Simulation summary

According to r²SCAN, LaCu2GeN [Cmcm] has a minimum Cu–N interatomic distance of 1.99 Å, a minimum Cu–Ge interatomic distance of 2.45 Å and a minimum La–N interatomic distance of 2.61 Å.
At the r²SCAN level, hexagonal La3RuPt2Sn3 [P-62m, no. 189] shows a 5d-projected electron count per Pt site in the occupied bands of 9.0, a platinum 5d band centre (filled states only, Fermi level at zero) of -3.32 eV, a 5s-projected electron count per Sn site in the occupied bands of 1.3, a tin 5s band centre (filled states only, Fermi level at zero) of -7.40 eV, a 5p-projected electron count per Sn site in the occupied bands of 2.7 and a tin 5p band centre (filled states only, Fermi level at zero) of -2.58 eV.
At the GGA-PBEsol level, cubic Sr3Cr4O12 [Im-3m, no. 229] (remark: the magnetic order is undecided) shows a net magnetic moment μ of 0.00 Bohr magnetons per atom.
At the MACE-MPA-0+D3(BJ) (machine-learned potential) level, tetragonal ZrPbO4 [I41md, no. 109] shows a lowest ω_opt(Γ) (< 0 if imaginary) of 55.28 cm⁻¹.
At the HSE level, monoclinic Sr2Ag3In [Cm, no. 8] shows a DOS within ~0.4 eV of EF of 0.466 states/eV per atom.
According to r²SCAN, rhombohedral HfW2Fe9 [R-3m, no. 166] has an average QTAIM atomic volume of Hf of 13.8 Å³, an average QTAIM atomic volume of W of 17.0 Å³ and an average QTAIM atomic volume of Fe of 12.2 Å³.
According to r²SCAN, Sc2Co3Si [R-3m] has an on-site magnetic moment m_Sc of -0.19 μ_B and an on-site magnetic moment m_Co of 1.16 μ_B.
At the r²SCAN+rVV10 level, monoclinic TiTa2Se6 [C2/m, no. 12] shows a zz component of the Ti electric-field-gradient tensor in its principal axis system of -3.18 ×10²¹ V/m², a Ti-site field-gradient asymmetry parameter of 0.19, a Ti quadrupolar coupling magnitude of 19.0 MHz, a highest-frequency Ti NQR line of 4.05 MHz, a zz component of the Ta electric-field-gradient tensor in its principal axis system of -16.4 ×10²¹ V/m² and a Ta-site field-gradient asymmetry parameter of 0.07.
According to MACE-MPA-0 (machine-learned potential), tetragonal BaAu2B2 [I4/mmm, no. 139] has a C44 of 10.28 GPa, a Poisson's ratio νH in the Hill approximation of 0.345, a polycrystalline longitudinal sound velocity of 2.800 km/s, a polycrystalline shear wave velocity of 1.361 km/s and a ΘD (elastic) of 167.0 K.
According to r²SCAN+U, Cs2KMnF6 [I4/mmm] has an E above hull of 0.0 meV per atom and a crystal density of 4.26 g/cc. As measured, it has a density of 4.25 g/cm³ (powder, X-ray diffraction).
According to r²SCAN+rVV10, rhombohedral K2P [R-3m, no. 166] has an average QTAIM atomic volume of K of 23.3 Å³ and an average QTAIM atomic volume of P of 44.6 Å³.
At the revPBE level, perovskite KZnF3 [Pm-3m] shows an isotropic modulus of rigidity of 29.9 GPa, an aggregate Young's modulus of 77.0 GPa, an isotropic transverse contraction ratio of 0.289, a C11 of 98.4 GPa, a C12 of 41.9 GPa and a C13 of 41.9 GPa. In experiments on it, the shear modulus is 39.2 GPa (cubic perovskite, 295 K, Hill average of measured single-crystal elastic constants, ultrasonic pulse), the Poisson's ratio is 0.289 (cubic perovskite, 295 K, Hill average of measured single-crystal elastic constants, ultrasonic pulse), the C11 is 134.5 GPa and the C12 is 52.7 GPa.